Computed values

cubic NaCu<sub>3</sub>CrS<sub>4</sub> (P-43m) | r2SCAN | mass per unit volume 3.75 g/cm3 | decomposition energy ΔE<sub>d</sub> (compound minus competing phases) 73 meV atom⁻¹ | cohesive energy of the solid 3.76 eV per atom
LaRu2Al3 (P6/mmm) | r2SCAN (remark: the magnetic order is undecided) | largest local moment 0.22 μ_B | J<sub>s</sub> 0.07 T | abs(P(E<sub>F</sub>)) 2 % | energy gain of the FM state over the most stable alternative spin configuration 4.7 meV per magnetic atom
monoclinic Li<sub>2</sub>FeCl<sub>5</sub> (C2/c) | r²SCAN+U | transport spin polarization for the optimal current direction 0.0 % | maximum altermagnetic spin splitting 0.00 eV | average altermagnetic (AM) splitting of opposite-spin bands 0.000 eV | stabilization energy of the best altermagnetic state over the best non-altermagnetic state -0.5 meV per magnetic atom
trigonal PbZrBr<sub>6</sub> (P312), 2D form, N = 2 layers | SevenNet-0+D3(BJ) (machine-learned potential) | cleaving energy 0.18 J m-2
Y2MgCBr4 (P-3m1) | HSE06 | calculated minimum direct band gap 1.71 eV
rhombohedral AgNO<sub>3</sub> (R-3c), constrained to the NaNO<sub>3</sub> lattice | PBE | calculated smallest valence-to-conduction band gap at the same k-point 1.577 eV
antifluorite Na<sub>2</sub>S, biaxial ε<sub>∥</sub> = -2%, (001) plane | PBEsol on HSE06 bands + SOC | μ<sub>n</sub> (directional avg., T = 300 K) 93.36 cm²/(V s) | average electron mobility μ<sub>e</sub> parallel to the strain plane at room temperature 93.00 cm²/(V s) | cross-plane electron mobility (normal to the strained plane, 300 K) 94.07 cm²/(V s)
cubic ZnSe, biaxial ε<sub>∥</sub> = +2%, (110) plane | LDA | volume 22.8 Å3/atom; vs experiment: unstrained ZnSe (F-43m): volume = 22.55 Å³/atom (diffraction)
rhombohedral PtNiSi<sub>4</sub> (R-3m) | PET-OMat-S (machine-learned potential) | G<sub>VRH</sub> 19.69 GPa | polycrystalline Young's modulus (Hill) 56.37 GPa | elastic stiffness constant C<sub>11</sub> 161.9 GPa | elastic stiffness constant C<sub>12</sub> 110.7 GPa | elastic stiffness constant C<sub>13</sub> 131.2 GPa | elastic stiffness constant C<sub>33</sub> 164.9 GPa
tetragonal ThBiPo (P4/nmm) | r2SCAN | α²F-weighted log-average phonon energy from r2SCAN 8.8 meV | electron–phonon coupling constant times mean square phonon energy in r2SCAN 29 meV²
LiAsF6 (R-3) | r2SCAN | four-phonon contribution to the total scattering rate of heat-carrying phonons at room temperature (BTE, r2SCAN) 30 %
orthorhombic Sr<sub>2</sub>AgBiSe<sub>4</sub> (Cmmm) | r²SCAN+rVV10 | magnetic moment per atom 0.00 μB per atom